compound; space group; system; lab value; method; remark; result
Li₂MgIrO₄; P2/m; -; -; r²SCAN; -; "Curie temperature (Tc) 81 K; mean-field ordering temperature 163 K; Curie–Weiss temperature 163 K; width of the magnon spectrum 198 meV"
BaRh₂GeAs; I4mm; -; -; r²SCAN; -; "bare Drude plasma energy 3.44 eV; lowest principal unscreened plasma frequency 2.69 eV; solar-weighted absorptance of an optically thick sample 52 %; daylight transmittance of a 10 nm film 33 %; ⟨ε2^inter⟩ (800–2500 nm) 19"
MgCdHg3O5; Cm; -; -; vdW-DF-C09; doubtful: it includes the strain energy of another functional's geometry; formation energy referenced to the I4/m phases of MgCd₄O₅ and MgHg₄O₅ -6.815 meV per atom
Al₄N₃As; Cm; -; -; WC; -; D(E) averaged from about 0.2 eV below to about 0.2 eV above EF 0.052 states/eV per atom
Ba₂LaAsO₆; Fm3̄m; -; -; r²SCAN; -; "C11 260 GPa; C12 79.6 GPa; C44 52.1 GPa"
NiAu3; I4/mmm; -; -; r²SCAN; -; "interband imaginary permittivity ε″ at 0.5 eV 92; interband imaginary permittivity ε″ at 0.75 eV 59; interband imaginary permittivity ε″ at 1 eV 42; interband imaginary permittivity ε″ at 1.25 eV 29; interband imaginary permittivity ε″ at 1.5 eV 23; interband imaginary permittivity ε″ at 2 eV 19"
BaAgS₅; C2/c; -; -; r2SCAN+rVV10; -; "intraband plasma frequency 1.02 eV; vF,rms 2.72 ×10⁵ m/s; ρλ 142 ×10⁻¹⁶ Ω m²; ħω_p,min 0.40 eV; maximum plasma frequency 1.60 eV; product of resistivity and electron mean free path along the most favourable axis 62.7 ×10⁻¹⁶ Ω m²"
Sc₂Mg₆N; P3̄1m; -; -; r²SCAN; -; "ρ 2.25 g/cc; energy relative to competing phases 20 meV per atom; cohesive energy Ec 3.05 eV atom⁻¹; DOS at the Fermi level 0.52 per eV per atom"
Bi2Fe4O9; Pbam; -; ordered moment = 3.73 μB (single crystal, for Fe, 15 K, single-crystal neutron diffraction); revPBE; -; "spin contribution to the Fe magnetic moment 3.61 Bohr magnetons; spin contribution to the O magnetic moment 0.17 Bohr magnetons"
HfTeSe₄; C2/m; -; -; r2SCAN and r2SCAN+rVV10; -; εs 56
cubic silicon(100)/orthorhombic strontium pyroniobate (010); -; -; -; r2SCAN+rVV10; -; "interface separation energy 1.25 J m-2; minimum interfacial distance 1.67 Å"
Li₂PtS₂; Immm; -; -; r²SCAN; -; "magnitude of CQ(S) 17.8 MHz; highest-frequency S NQR line 9.22 MHz"
AuSbTe; C2/c; (110) surface, 12.6 Å film; -; vdW-DF2; doubtful: it includes the strain energy of another functional's geometry; E_surf 0.2 J m-2
tiemannite (HgSe); -; -; -; HSE06 with spin–orbit coupling; -; "electrical conductivity per relaxation time σ/τ of the undoped material at 300 K 0.65 ×10¹⁸ per Ω m s; electrical conductivity per relaxation time σ/τ of the undoped material at 600 K 1.7 ×10¹⁸ per Ω m s; electrical conductivity per relaxation time σ/τ of the undoped material at 900 K 3.0 ×10¹⁸ per Ω m s"
GaAl₂B₂P₅; Imm2; cell parameters taken from GaAl₂B₂As₅; -; HSE12; -; calculated band gap 1.8 eV
NaCl-type neodymium antimonide (100)/orthorhombic BaPd(010); -; -; -; r2SCAN+rVV10; -; "interface separation energy 0.85 J m-2; minimum interfacial distance 3.41 Å; contact potential difference Φ(NdSb) − Φ(BaPd) 1.82 eV"
Gd₃FeIn; Pm3̄m; -; -; r²SCAN; doubtful; "D(E) averaged from about 0.2 eV below to about 0.2 eV above EF 0.730 states/eV per atom; spin polarisation near the Fermi level 27.94 %; maximum local spin moment 7.111 Bohr magnetons"
MgV₄O₈; C2; -; -; r2SCAN+U; -; calculated band gap 0.7 eV
Mg₂Ni₉O₁₃; C2/m; -; -; r2SCAN+U; -; net magnetization 0.4 μ_B/atom
SrCa₃Ge₂; Pmc2₁; n-type carriers; -; HSE06 with spin–orbit coupling; -; "maximum PF/τ at 600 K 22 ×10¹⁰ W/(m K² s); maximum PF/τ at 900 K 40 ×10¹⁰ W/(m K² s)"
Mg₃Nb₂O₈; Cmce; -; -; PBE0; -; "calculated minimum direct band gap 7.10 eV; ρ 4.12 g/cc"
zinc-blende SiGe; -; defect pair of an interstitial hydrogen atom and a silicon-site vacancy, ordered alloy phase; -; HSE; another spin is within 0.1 eV; magnetic moment (q = -1) 2 Bohr magnetons
Ta₅Mo₂; C2/m; -; -; r²SCAN; -; D(EF) 0.87 per eV per atom
C16H14N4OS; P-1; -; -; r2SCAN+rVV10; -; "electron effective mass for density of states calculations 9.9 mₑ; effective density of states at the conduction band edge at 300 K 7.8e+20 cm⁻³; energy of the next conduction band above the lowest one 0.21 eV; effective mass of holes 7.3 mₑ; mh* (DOS) 8.5 mₑ; hole effective density of states (Nv) at 300 K 6.3e+20 cm⁻³"
SrSc0.5Tb1.5S4; Pnma; random alloy; -; r²SCAN; -; E_form -2.4 eV atom⁻¹
4H-SiC; -; defect pair of a silicon-site vacancy and arsenic incorporated on the silicon sublattice; -; HSE; "As_Si–v_Si can rearrange into a lower defect; v_Si(-4) may not be converged; v_Si can rearrange into a lower defect"; complex binding energy ((As_Si-V_Si)³⁻ formed from As_Si⁺ + V_Si⁴⁻, positive means attraction) 1.84 eV
Ba3SrHf4O12; Amm2; +2.4% biaxial strain in the (001) plane; -; r²SCAN; without LO-TO splitting; top zone-centre optical mode 803 1/cm
SrZnCoF₆; P3̄1c; evaluated at temperature T = 300 K; -; r2SCAN+U; -; "median free path ℓ of the phonons that carry heat 16 nm; v_median of heat-carrying phonons 2.5 km s⁻¹; median τph (heat carriers) 5.7 ps"
SnZnS₂; R3̄m; -; -; LDA; -; minimum optical phonon frequency ω_min at the Γ point (imaginary modes negative) -59.32 1/cm
LaAuAl₆; P4/mmm; -; -; PET-OMAD-S (machine-learned potential); -; minimum optical phonon frequency ω_min at the Γ point (imaginary modes negative) 45.82 1/cm
Y2MgAu3Ga4; P-4m2; -; -; r²SCAN; -; volume 20 Å³ per atom
ScHfSbO₆; P312; -; -; GGA-PBEsol; -; calculated Eg (direct) 3.090 eV